{"formula": "PbSb₂Te₄", "sg": "R3̄m", "xc": "rev-vdW-DF2", "V/N [A^3/atom]": 33.3}
{"formula": "PtGeSe", "sg": "P2₁3", "xc": "hybrid DFT (HSE06)", "V/N [A^3/atom]": 18.3, "experiment": "PtGeSe (Pca21): volume 18.24 Å³/atom (diffraction)"}
{"formula": "Ni₃Sn", "sg": "P6₃/mmc", "xc": "BEEF-vdW", "V/N [A^3/atom]": 13.2, "experiment": "volume 12.89 Å³/atom (diffraction)"}
{"formula": "RbZn4As3", "sg": "P4/mmm", "case": "-0.5% biaxial strain in the (001) plane", "xc": "MACE-MPA-0 (machine-learned potential)", "V/N [A^3/atom]": 23.4, "experiment": "unstrained RbZn4As3 (P4/mmm): volume 22.52 Å³/atom (200 K, diffraction)"}